DFT results

1. C7H8Se (space group P21): rVV10 calculated Eg (direct) 2.921 eV
2. Bi₄Se₄TeS (space group C2/m): HSE calculated Eg (direct) 0.863 eV
3. InGaSe₂ (space group P3m1): PBEsol+D3(BJ) calculated Eg (direct) 0.362 eV
4. Pb₅S₂SeTe₂ (space group C2/m): HSE calculated Eg (direct) 0.953 eV
5. BaS₂ (space group I4/mcm): HSE calculated Eg (direct) 2.657 eV
6. CaPb₃Ga₄O₁₀ (space group P1): HSE calculated Eg (direct) 2.682 eV
7. rhombohedral BaTiO₃, (0001) plane strained biaxially by +2.4%: HSE calculated Eg (direct) 4.564 eV [measured: unstrained BaTiO3 (tetragonal, P4mm): smallest direct gap 3.05 eV (single crystal, 298 K, from k^2 extrapolation, optical absorption edge)]
8. ZnIn3AsTe4 (space group P1), on the lattice of ZnIn3AsSe4: HSE calculated Eg (direct) 1.687 eV
9. In₂Sb₂S₃Se₃ (space group R3m), (0001) plane strained biaxially by +2%: HSE06+D3(BJ) calculated Eg (direct) 1.347 eV, ΔE vs. the undeformed cell 6.935 meV/atom, ⟨σ∥⟩ (tension positive) 2.310 GPa
10. CsLaHgBr₆ (space group P312), under 1 GPa: GW (G₀W₀@r²SCAN) calculated Eg (direct) 4.133 eV
11. AgZnAsO₄ (space group I4̄), (001) biaxial strain, ε∥ = +1.5%, ε⊥ = 0: HSE calculated Eg (direct) 3.472 eV
12. alpha-SnS (space group Pnma), +3% biaxial strain in the (001) plane, other dimensions held: HISS calculated Eg (direct) 2.295 eV, ΔE vs. the undeformed cell 8.867 meV/atom, ⟨σ∥⟩ (tension positive) 1.704 GPa [measured: unstrained SnS (orthorhombic, Pnma): smallest direct gap 1.3 eV]
13. Pb₂Al₂O₅ (space group Immm): DD-r²SCANH calculated Eg (direct) 4.274 eV
14. Ta₂O₅ (space group Cmmm), (010) plane strained biaxially by +0.8%: GGA-PBEsol calculated Eg (direct) 2.683 eV [measured: unstrained Ta2O5 (Amm2): band gap 4.0 eV (powder, diffuse reflectance)]
15. SiO₂ (space group Ibam), (010) plane strained biaxially by -2.4%: HISS calculated Eg (direct) 8.921 eV [measured: unstrained SiO2 (P42/mnm): optical gap 8.75 eV (single crystal, 290 K, optical absorption threshold)]
16. C₃₁H₂₇NO (space group P1), (100) plane strained biaxially by +1.2%: LDA calculated Eg (direct) 1.984 eV
17. C₁₈H₈N₄O₂ (space group C2/m), under 1 GPa: HISS calculated Eg (direct) 3.027 eV
18. TeI (space group P1̄): r²SCAN+SOC calculated Eg (direct) 0.960 eV [measured: TeI (α, P-1): optical gap 1.32 eV (single crystal, 300 K, allowed transition, optical absorption)]
19. In₃AsS₃ (space group Cm): sX-LDA calculated Eg (direct) 0.848 eV, median energy of optical transitions 5.106 eV
20. Rb₂AuRhF₆ (space group Fm3̄m), lattice fixed to that of Rb₂AgRhF₆: SCAN calculated Eg (direct) 1.188 eV
21. Sc₃GaN₄ (space group Cmmm): SOGGA calculated Eg (direct) 0.338 eV
22. Sr2CaB2Se6 (space group C2/m): r²SCAN0 calculated Eg (direct) 3.392 eV
23. PS₃F (space group Pc): HSE06+D3 calculated Eg (direct) 3.478 eV, hole effective mass mh* harmonically averaged over directions 1.415 m_0
24. Ag₂SeI₄ (space group I4/m): r²SCANh calculated Eg (direct) 2.278 eV
25. SrHN (space group I4mm): LDA calculated Eg (direct) 1.713 eV
26. Sc2Se3 (space group R-3c), on the lattice of Sc2S3: HSE calculated Eg (direct) 1.754 eV [measured: unstrained Sc2Se3 (Fddd): band gap 2.13 eV]
27. RbLiMg₃O₄ (space group Cm), lattice fixed to that of RbLiCd₃O₄: HSE calculated Eg (direct) 4.138 eV
28. wolframite InTaO₄ (space group P2/c), (001) plane strained biaxially by +1%: HSE calculated Eg (direct) 5.449 eV, ΔE vs. the undeformed cell 1.830 meV/atom, ⟨σ∥⟩ (tension positive) 2.954 GPa
29. BaSnCl₄ (space group P4/mmm): QSGW calculated Eg (direct) 6.099 eV
30. Ba4PI5 (space group C2/m), (010) surface, 9.7 Å film: HSE12s calculated Eg (direct) 2.349 eV
31. In2Al2NP3 (space group Amm2), -1.5% biaxial strain in the (001) plane: HISS calculated Eg (direct) 0.421 eV, ΔE vs. the undeformed cell 3.985 meV/atom, ⟨σ∥⟩ (tension positive) -2.181 GPa
32. YAgS₂ (space group P4̄2₁m): GW (G₀W₀@r²SCAN) calculated Eg (direct) 2.302 eV